Calculated properties

At the DFT-HSE06 level, MgInCl<sub>5</sub> in Immm shows an energy at which optical absorption first reaches 10 per micrometre of 4.483 eV, a R at 589 nm of 7.842 %, a refractive index at a wavelength of 589 nm of 1.778, an extinction coefficient at 589 nm of 0.000, a refractive index at a wavelength of 193 nm of 1.968 and an extinction coefficient at 193 nm of 0.156.
According to r²SCAN+rVV10, Ag₂MnAlSe₄ in I4̄, No. 82 has a magnetic moment of 0.50 μB per atom.
At the r²SCAN with HSE06 band edges level, Ga vacancy in GaAl2N3 in Cc shows a zero-phonon line energy E<sub>ZPL</sub> for capture of an electron by the defect with charge -2 of 1.26 eV, a structural relaxation energy after a defect of charge -2 captures an electron of 0.64 eV, a ⟨ħω⟩ (e⁻ capture, initial q = -2) of 80 meV, a lower bound on the HR factor for electron capture at charge -2 of 8.0, a classical electron capture barrier for charge state -2 of 0.15 eV and a peak emission energy E<sub>em</sub> for electron capture at charge -2 (if radiative) of 0.62 eV.
According to DFT-r2SCAN, the (001) face of Ta<sub>3</sub>S<sub>5</sub> in P1 (top layer S, then S and Ta and, on the other side, top layer Ta, then S and S) has an average surface energy of 1.09 J m-2 and a directionally averaged mean tensile surface stress f of 0.0 N/m.
According to r²SCAN+U, Na<sub>3</sub>Mg<sub>2</sub>WO<sub>6</sub> in C2/m has an energy above the convex hull of 35 meV/atom and a crystallographic density D<sub>x</sub> of 5.06 g/cc.
At the DFT-r2SCAN level, BaGaTaO5 in C2/c shows a vib. free energy (50 K) of 63 meV/atom, a vib. free energy (100 K) of 61 meV/atom, a vib. free energy (200 K) of 50 meV/atom, a vib. free energy (298 K) of 31 meV/atom, a vib. free energy (600 K) of -63 meV/atom and a vib. free energy (1000 K) of -243 meV/atom.
According to DFT-r2SCAN, In<sub>2</sub>S<sub>3</sub> in R-3c has a hydrostatic pressure coefficient of the energy gap of 93.0 meV/GPa, a computed band gap volume deformation potential of -7.69 eV, a computed logarithmic volume derivative of the minimum direct bandgap of -8.24 eV and a bulk modulus of 82.7 GPa. Measurements on In2S3 (I41/amd) find a bulk modulus of 57 GPa (powder, 300 K, synchrotron X-ray diffraction in a diamond anvil cell). Measurements on In2S3 (spinel, Fd-3m) find a pressure slope of the gap of 76 meV/GPa (298 K, indirect gap, optical absorption).
At the DFT-r2SCAN level, CmCO in C2/m shows a net magnetic moment of 0.00 μB per formula unit.